Simulation summary

| compound | symmetry | case | theory | remark | result | measured |
|---|---|---|---|---|---|---|
| CuPtSb | Cmce | - | r2SCAN | - | Pt 5d contribution to N(EF) in states per eV per Pt atom 0.25; Cu 3d contribution to N(EF) in states per eV per Cu atom 0.13; Sb 5s contribution to N(EF) in states per eV per Sb atom 0.046; Sb 5p contribution to N(EF) in states per eV per Sb atom 0.41 | - |
| Ni2In-type SrH2 | - | - | r²SCAN+SOC | - | intrinsic Seebeck coefficient along the a axis at 900 K 349 uV/K; c-axis Seebeck coefficient αc (undoped, T = 900 K) -903 uV/K | - |
| zinc-blende ZnS | F-43m | temperature: 300 | Boltzmann equation in PET-MAD, on a structure that the potential relaxed and DFT didn't | - | proportion of lattice thermal conductivity due to interband phonon tunnelling at room temperature (Boltzmann transport, machine-learned interatomic potential) 1.21 %; relative weight of the four-phonon channel in the scattering of phonons that carry heat, from MLIP-based Boltzmann transport at room temperature 24.1 %; phonon MFP at 50% of cumulative κL at room temperature from the Boltzmann transport equation with an MLIP 399.0 nm; phonon thermal conductivity along a at room temperature from the BTE with MLIP force constants 43.85 W/m-K; MLIP-based phonon thermal conductivity in the b direction at room temperature from Boltzmann transport theory 43.85 W/m-K; lattice thermal conductivity along the c axis at room temperature (BTE, MLIP) 43.85 W/m-K | thermal conductivity = 27 W/(m K) (cubic, single crystal, undoped) |
| Mg2Mo3O8 | P63mc | - | r²SCAN+U | - | elastic constant C11 359 GPa; elastic constant C12 134 GPa; elastic constant C13 104 GPa; elastic constant C33 245 GPa; elastic constant C44 60.7 GPa | - |
| Na4WO5 | P-1 | - | r2SCAN | - | bulk modulus B 70 GPa | - |
| GdNaTe4 | P4/nbm | - | r²SCAN+rVV10 | - | VBM-referenced center of mass of the occupied Te 5p partial DOS -3.02 eV | - |
| SrNi4P3 | P4/mmm | - | r2SCAN | - | width of the photon-energy range with hyperbolic dispersion 0.00 eV; mean interband ε″ (800–2500 nm) 31 | - |
| Pd3CdK4O8 | C2/m | - | r²SCAN+SOC | - | spin splitting ΔEVB 0.00 meV; valence-band linear Rashba/Dresselhaus spin-splitting coefficient 0.00 eV Å; conduction band spin-splitting energy 0.00 meV; conduction-band spin-splitting constant α 0.00 eV Å | - |
| SbS2F6 | P2_1/c | - | r²SCAN+rVV10 | - | mass density 3.70 g/cm3; signed distance to the hull of all other phases (positive above) 5 meV per atom; E_coh 3.47 eV atom⁻¹ | - |
| La0.25Y0.75PtAl | Pnma | random alloy | r2SCAN | - | E_mix 9.2 meV per atom; alloy interaction parameter 0.148 eV per shared site; mass density 8.89 g/cm3; deviation from Vegard's law, (V − V_Vegard)/V_Vegard 0.1 % | - |
| LiNaTe | Pnma | - | PBE0 | - | theoretical lowest direct bandgap 3.84 eV; mass density 3.58 g/cm3; signed distance to the hull of all other phases (positive above) -15 meV per atom | - |
| MnPdRh2S8 | P2/m | - | r2SCAN | - | average net Bader charge per Mn atom 1.23 e; average net Bader charge per Pd atom 0.39 e; average net Bader charge per Rh atom 0.52 e; average net Bader charge per S atom -0.33 e | - |
| TcCeSrN4 | P2_1/m | - | r2SCAN | - | E_hull 37 meV per atom; E_coh 5.41 eV atom⁻¹; mass density 5.35 g/cm3 | - |
| VPuTlCl6 | P-31c | - | r²SCAN+U+rVV10 | - | total magnetic moment per atom 0.00 Bohr magnetons per atom | - |
| L12 Pd3Yb | - | - | r2SCAN | - | average volume per atom 16.9 A^3/atom | volume = 16.41 Å³/atom (diffraction) |
| PaSe2I2 | C2/m | - | r²SCAN+rVV10 | - | site-resolved magnetic moment (Pa) 0.92 μB | - |
| CoZn2O4 | P4_122 | - | r²SCAN+U | - | modulus of rigidity (G) 69.2 GPa; modulus of elasticity 185 GPa; lateral contraction ratio ν 0.33; mass density 5.97 g/cm3; incompressibility K 185 GPa; universal anisotropic index 0.38 | - |
| ZrTiS4 | P2/m | - | r²SCAN+rVV10 | - | constant-volume specific heat capacity at 298 K 0.502 J/(g K) | - |
| Ti2CaO4 | Cmcm | (130) facet, CaO-terminated, with 2 O beneath | r²SCAN+U | - | magnetic moment within the atomic spheres of the uppermost Ti atoms 0.64 μB | - |
| VTiB4 | P6/mmm | 1/1 SL | r2SCAN | - | average volume per atom 8.1 A^3/atom | - |
| Au12Ag6Pd | R-3 | - | r2SCAN | - | formation energy per atom -0.06 eV atom⁻¹ | - |
| C32H16Cl2N8Sn | P-1 | - | r²SCAN+rVV10 | - | effective mass of holes at 15° to the b-axis 1.2 mₑ; hole mass along an axis tilted 18° from [10−1] 3.3 mₑ; hole mass along an axis tilted 16° from [1−11] 7.5 mₑ | - |
| TiSc3Ag3Se8 | R-3m | - | r2SCAN | - | ε_inf 10.5; vibrational part of the static dielectric constant 39.4; refractive index 3.24; birefringence 0.432; R (below Eg) 0.279; electronic contribution to the polarizability 62.5 Å³ per formula unit | - |
| FeTl2F6 | P-1 | - | r²SCAN+U | - | spontaneous magnetization 0.34 T; spin polarization at EF 38 % | - |
| GaPt4Sc2Si3 | P-4m2 | - | r2SCAN | - | size of the Ga NMR quadrupolar coupling CQ 13.6 MHz; maximum gallium nuclear quadrupole resonance (NQR) frequency 6.81 MHz | - |
| cubic BaF2(111)/cubic Si(110) interface, coincidence cell 2 | - | - | r²SCAN+rVV10 | - | work of separation 0.852 J m-2; closest atomic contact across the interface 1.72 angstrom; interface dipole (ID) -2.42 eV | - |
| ReK2RbO4 | I-4 | under 15 GPa pressure | PBEsol | without LO-TO splitting | highest phonon wavenumber at q = 0 (without LO–TO splitting) 912 cm^-1 | - |
| GaAl3PSb3 | Cm | - | HSE06 | - | average volume per atom 26.8 A^3/atom | - |
| LaTaCuSi | Cmmm | - | r2SCAN | - | theoretical energy band gap 0.00 eV | - |
| BeCd4S5 | I-4 | - | r2SCAN | - | modulus of rigidity (G) 23 GPa; modulus of elasticity 62 GPa | - |
| MnCr2Zr | F-43m | - | HSE06 | - | DOS within ~0.2 eV of EF 0.745 states/eV per atom; ⟨vF⟩ 3.943 10⁵ m/s | - |
| Ba2AuTeSe5 | Cmc21 | - | r²SCAN+rVV10 | - | Vzz at the Te nucleus -12.7 ×10²¹ V/m²; EFG asymmetry parameter η at the Te site 0.64 | - |